DFT results

formula  space group  system  method  remark  result  observed
ordered Cd₀.₅Mg₀.₅Te  Pmm2, no. 25  -  r²SCAN  -  average volume per atom 34.5 Å³/atom  -
MgYNiCu  F-43m  neutral Mg-on-Cu antisite, 32-atom cell  HSE06  -  mean density of states in a window of roughly ±0.4 eV centred on EF 0.556 states/eV per atom  -
GaAgSi₂As₂P₂  C2, no. 5  (130) facet  r²SCAN  -  specific surface energy 0.74 J/m2  -
LiPb(101̄1)/InGa₃N₄(010) [wurtzite (11-20)] junction  -  -  r2SCAN+rVV10  -  shortest nearest-neighbour distance across the interface 1.85 Å; interfacial dipole -1.50 eV  -
PtSi₃P₂  P1, no. 1  -  HSE06  -  computed Eg^dir 1.70 eV; computed SOC-corrected band gap 1.00 eV  -
LiBeSb (lithium beryllium antimonide)  P4/nmm, no. 129  -  PBEsol  -  average volume per atom 16.4 Å³/atom  LiBeSb (P63mc): volume 16.78 Å³/atom (diffraction)
SrCuV₂O₇ (strontium copper vanadium oxide)  Pnma, no. 62  (100) facet, O termination above O and V, from the bulk band edges  HSE06  -  E_vac − E_CBM 6.08 eV  -
Ba3Pb2SnS6  C2  -  r2SCAN+rVV10+SOC  -  formation energy per atom -1.52 eV atom⁻¹  -
La₄GeAsI₂  P2/m, no. 10  -  r2SCAN+rVV10  -  partial DOS of La 5d states at EF per eV and La atom 0.78; partial DOS of La 4f states at EF per eV and La atom 0.099; partial DOS of Ge 4s states at EF per eV and Ge atom 0.002; partial DOS of Ge 4p states at EF per eV and Ge atom 0.078; partial DOS of As 4s states at EF per eV and As atom 0.001; partial DOS of As 4p states at EF per eV and As atom 0.040  -
Zr2VMnGe2  P-4m2  -  r²SCAN  doubtful  lowest zone-centre optic mode frequency (negative when imaginary) 109.1 1/cm  -
Sc-Ni-Pt-Au compound ScNi₃PtAu  R3m, no. 160  -  r2SCAN+rVV10  doubtful: the cell and its end members may not have kept one structure  mixing enthalpy with respect to F4̄3m ScNi₄Au and F4̄3m ScPt₄Au -46.42 meV atom⁻¹  -
HfWO₅ (hafnium tungsten oxide)  Pm, no. 6  -  PBEsol  -  average volume per atom 12.8 Å³/atom  -